DFT results

At the r²SCAN+rVV10 level, BiScS3 in P2_1/m (600 K) shows a κL along a of 1.2 W/(m·K), a b-axis lattice thermal conductivity of 2.3 W/(m·K) and a lattice thermal conductivity along the c axis of 0.94 W/(m·K). According to DFT-r2SCAN, La3(BO3)S3 in P-1 (300 K) has a lattice thermal conductivity (kL) of 2.8 W/(m·K), an isotopically pure lattice thermal conductivity of 2.8 W/(m·K), a lattice thermal conductivity including grain-boundary scattering (100 nm grains) of 1.9 W/(m·K), a lattice thermal diffusivity of 1.6 mm²/s, a CV per unit volume of 1.74 MJ/(m³ K) and an anharmonic linewidth/frequency (heat-capacity-weighted, %) of 2.2. At the DFT-r2SCAN level, Dy2O2(CN2) in P-3m1 (600 K) shows a lattice thermal conductivity (kL) of 4.2 W/(m·K), an isotopically pure lattice thermal conductivity of 4.2 W/(m·K), a lattice thermal conductivity including grain-boundary scattering (100 nm grains) of 3.5 W/(m·K), a lattice thermal diffusivity of 1.6 mm²/s, a CV per unit volume of 2.63 MJ/(m³ K) and an anharmonic linewidth/frequency (heat-capacity-weighted, %) of 6.3. According to DFT-r2SCAN, orthorhombic La2TiO5 (300 K) has a κL along a of 2.0 W/(m·K), a b-axis lattice thermal conductivity of 4.3 W/(m·K) and a lattice thermal conductivity along the c axis of 2.0 W/(m·K). At the r²SCAN+rVV10 level, CsLuS2 in P6_3/mmc (300 K) shows a κL along a of 5.2 W/(m·K), a b-axis lattice thermal conductivity of 5.2 W/(m·K) and a lattice thermal conductivity along the c axis of 2.9 W/(m·K). At the r²SCAN+rVV10 level, Sr2MgSbAs in Cmc21 (at 300 K) shows a κL along a of 3.7 W/(m·K), a b-axis lattice thermal conductivity of 2.0 W/(m·K) and a lattice thermal conductivity along the c axis of 2.7 W/(m·K). At the r²SCAN+rVV10 level, ordered CdTe0.25Se0.75 in Pmm2 (300 K) shows a lattice thermal conductivity (kL) of 3.7 W/(m·K), an isotopically pure lattice thermal conductivity of 3.8 W/(m·K), a lattice thermal conductivity including grain-boundary scattering (100 nm grains) of 2.0 W/(m·K), a lattice thermal diffusivity of 2.8 mm²/s, a CV per unit volume of 1.34 MJ/(m³ K) and an anharmonic linewidth/frequency (heat-capacity-weighted, %) of 3.0. At the r²SCAN+U level, MnVSbO6 in Pbcn (at 600 K) shows a lattice thermal conductivity (kL) of 3.9 W/(m·K), an isotopically pure lattice thermal conductivity of 4.0 W/(m·K), a lattice thermal conductivity including grain-boundary scattering (100 nm grains) of 3.2 W/(m·K), a lattice thermal diffusivity of 1.1 mm²/s, a CV per unit volume of 3.43 MJ/(m³ K) and an anharmonic linewidth/frequency (heat-capacity-weighted, %) of 2.8. At the DFT-r2SCAN level, La2Te4O11 in C2/c (300 K) shows a κL along a of 2.0 W/(m·K), a b-axis lattice thermal conductivity of 1.4 W/(m·K) and a lattice thermal conductivity along the c axis of 1.6 W/(m·K). At the DFT-r2SCAN level, ordered LiBa0.5Ca0.5P in P-3m1 (300 K) shows a κL along a of 1.8 W/(m·K), a b-axis lattice thermal conductivity of 1.8 W/(m·K) and a lattice thermal conductivity along the c axis of 1.1 W/(m·K). At the r²SCAN+rVV10 level, ordered Cd0.5Zn0.5Se in P-4m2 (300 K) shows a lattice thermal conductivity (kL) of 6.6 W/(m·K), an isotopically pure lattice thermal conductivity of 6.8 W/(m·K), a lattice thermal conductivity including grain-boundary scattering (100 nm grains) of 3.5 W/(m·K), a lattice thermal diffusivity of 4.2 mm²/s, a CV per unit volume of 1.57 MJ/(m³ K) and an anharmonic linewidth/frequency (heat-capacity-weighted, %) of 1.9. According to DFT-r2SCAN, BaGd2O4 in Pnma (300 K) has a lattice thermal conductivity (kL) of 4.5 W/(m·K), an isotopically pure lattice thermal conductivity of 4.6 W/(m·K), a lattice thermal conductivity including grain-boundary scattering (100 nm grains) of 3.2 W/(m·K), a lattice thermal diffusivity of 2.0 mm²/s, a CV per unit volume of 2.22 MJ/(m³ K) and an anharmonic linewidth/frequency (heat-capacity-weighted, %) of 2.6. At the DFT-r2SCAN level, ordered Mg0.5Zn0.5S in I-42d (300 K) shows a κL along a of 14 W/(m·K), a b-axis lattice thermal conductivity of 14 W/(m·K) and a lattice thermal conductivity along the c axis of 15 W/(m·K). According to DFT-r2SCAN, CaPdIrO6 in P-31c (at 300 K) has a lattice thermal conductivity (kL) of 9.9 W/(m·K), an isotopically pure lattice thermal conductivity of 10 W/(m·K), a lattice thermal conductivity including grain-boundary scattering (100 nm grains) of 6.7 W/(m·K), a lattice thermal diffusivity of 4.1 mm²/s, a CV per unit volume of 2.42 MJ/(m³ K) and an anharmonic linewidth/frequency (heat-capacity-weighted, %) of 0.88. According to DFT-r2SCAN, Gd7O12 in R-3 (600 K) (remark: metallic, and in good metals electrons carry most of the heat; the lattice part leaves out scattering by electrons, so may be too high) has a lattice thermal conductivity (kL) of 1.8 W/(m·K), an isotopically pure lattice thermal conductivity of 1.8 W/(m·K), a lattice thermal conductivity including grain-boundary scattering (100 nm grains) of 1.6 W/(m·K), a lattice thermal diffusivity of 0.68 mm²/s, a CV per unit volume of 2.71 MJ/(m³ K) and an anharmonic linewidth/frequency (heat-capacity-weighted, %) of 6.2. According to r²SCAN+rVV10, CdZnTe2 in R3m (at 300 K) has a lattice thermal conductivity (kL) of 5.2 W/(m·K), an isotopically pure lattice thermal conductivity of 5.3 W/(m·K), a lattice thermal conductivity including grain-boundary scattering (100 nm grains) of 2.9 W/(m·K), a lattice thermal diffusivity of 4.0 mm²/s, a CV per unit volume of 1.28 MJ/(m³ K) and an anharmonic linewidth/frequency (heat-capacity-weighted, %) of 1.6. In experiments on Cd0.5Zn0.5Te (alloy, F-43m), the thermal conductivity is 2.473 W/(m K) (295 K, photopyroelectric diffusivity and effusivity). According to r²SCAN+rVV10, IrSbS4 in C2/m (at 600 K) has a κL along a of 5.2 W/(m·K), a b-axis lattice thermal conductivity of 20 W/(m·K) and a lattice thermal conductivity along the c axis of 20 W/(m·K). According to r²SCAN+rVV10, In2AlAs3 in I-4m2 (at 300 K) has a lattice thermal conductivity (kL) of 18 W/(m·K), an isotopically pure lattice thermal conductivity of 18 W/(m·K), a lattice thermal conductivity including grain-boundary scattering (100 nm grains) of 6.3 W/(m·K), a lattice thermal diffusivity of 12 mm²/s, a CV per unit volume of 1.47 MJ/(m³ K) and an anharmonic linewidth/frequency (heat-capacity-weighted, %) of 0.65. At the DFT-r2SCAN level, Li2ZnSiO4 in Pmn2_1 (300 K) shows a κL along a of 19 W/(m·K), a b-axis lattice thermal conductivity of 11 W/(m·K) and a lattice thermal conductivity along the c axis of 17 W/(m·K). At the DFT-r2SCAN level, BaCu2O4 in I4_1/a (600 K) shows a κL along a of 3.9 W/(m·K), a b-axis lattice thermal conductivity of 3.9 W/(m·K) and a lattice thermal conductivity along the c axis of 3.7 W/(m·K). At the r²SCAN+rVV10 level, SrMgBiF in P4/nmm (600 K) shows a κL along a of 1.6 W/(m·K), a b-axis lattice thermal conductivity of 1.6 W/(m·K) and a lattice thermal conductivity along the c axis of 0.99 W/(m·K). At the DFT-r2SCAN level, Ba2Lu2O5 in Ima2 (at 300 K) shows a κL along a of 2.4 W/(m·K), a b-axis lattice thermal conductivity of 2.5 W/(m·K) and a lattice thermal conductivity along the c axis of 2.6 W/(m·K). According to r²SCAN+rVV10, SrMnGe in P4/nmm (300 K) has a lattice thermal conductivity (kL) of 6.5 W/(m·K), an isotopically pure lattice thermal conductivity of 6.7 W/(m·K), a lattice thermal conductivity including grain-boundary scattering (100 nm grains) of 4.7 W/(m·K), a lattice thermal diffusivity of 3.9 mm²/s, a CV per unit volume of 1.68 MJ/(m³ K) and an anharmonic linewidth/frequency (heat-capacity-weighted, %) of 0.75. According to r²SCAN+rVV10, ordered BaTe0.75Se0.25 in Cmmm (600 K) has a κL along a of 2.2 W/(m·K), a b-axis lattice thermal conductivity of 2.0 W/(m·K) and a lattice thermal conductivity along the c axis of 2.4 W/(m·K). According to DFT-r2SCAN, Mg2GeS4 in I-42m (300 K) has a κL along a of 6.0 W/(m·K), a b-axis lattice thermal conductivity of 6.0 W/(m·K) and a lattice thermal conductivity along the c axis of 8.2 W/(m·K). At the DFT-r2SCAN level, FeB in Cmcm (300 K) (remark: metallic, and in good metals electrons carry most of the heat; the lattice part leaves out scattering by electrons, so may be too high) shows a κL along a of 61 W/(m·K), a b-axis lattice thermal conductivity of 66 W/(m·K) and a lattice thermal conductivity along the c axis of 66 W/(m·K). In the lab, FeB (Pnma) shows a thermal conductivity of 12 W/(m K) (293 K). At the r²SCAN+U level, Cs2V4O9 in P4_2/m (300 K) shows a lattice thermal conductivity (kL) of 1.4 W/(m·K), an isotopically pure lattice thermal conductivity of 1.4 W/(m·K), a lattice thermal conductivity including grain-boundary scattering (100 nm grains) of 1.3 W/(m·K), a lattice thermal diffusivity of 0.76 mm²/s, a CV per unit volume of 1.87 MJ/(m³ K) and an anharmonic linewidth/frequency (heat-capacity-weighted, %) of 3.1. According to r²SCAN+rVV10, ordered CdSnSb0.5As1.5 in C2 (600 K) has a κL along a of 2.3 W/(m·K), a b-axis lattice thermal conductivity of 2.2 W/(m·K) and a lattice thermal conductivity along the c axis of 2.5 W/(m·K). At the r²SCAN+rVV10 level, Ga2Te5 in Cmc21 (at 600 K) shows a κL along a of 2.7 W/(m·K), a b-axis lattice thermal conductivity of 0.70 W/(m·K) and a lattice thermal conductivity along the c axis of 0.37 W/(m·K). At the DFT-r2SCAN level, Ca4GeP4 in P4_2/nmc (300 K) shows a lattice thermal conductivity (kL) of 3.8 W/(m·K), an isotopically pure lattice thermal conductivity of 3.9 W/(m·K), a lattice thermal conductivity including grain-boundary scattering (100 nm grains) of 2.4 W/(m·K), a lattice thermal diffusivity of 2.4 mm²/s, a CV per unit volume of 1.61 MJ/(m³ K) and an anharmonic linewidth/frequency (heat-capacity-weighted, %) of 2.0. According to DFT-r2SCAN, BiRhSe in P2_13 (600 K) has a lattice thermal conductivity (kL) of 5.0 W/(m·K), an isotopically pure lattice thermal conductivity of 5.1 W/(m·K), a lattice thermal conductivity including grain-boundary scattering (100 nm grains) of 3.2 W/(m·K), a lattice thermal diffusivity of 2.6 mm²/s, a CV per unit volume of 1.93 MJ/(m³ K) and an anharmonic linewidth/frequency (heat-capacity-weighted, %) of 0.87. At the r²SCAN+U+rVV10 level, CsTi2Cl7 in P2_1/m (600 K) shows a κL along a of 0.29 W/(m·K), a b-axis lattice thermal conductivity of 0.79 W/(m·K) and a lattice thermal conductivity along the c axis of 0.37 W/(m·K).